{"compound": "SrAl₂O₄ (strontium aluminate)", "space_group": "C2", "method": "HSE06", "theoretical Eg^dir [eV]": 6.05, "measured": "SrAl2O4 (P21): optical gap 6.5 eV (onset of fundamental absorption in VUV spectra)"}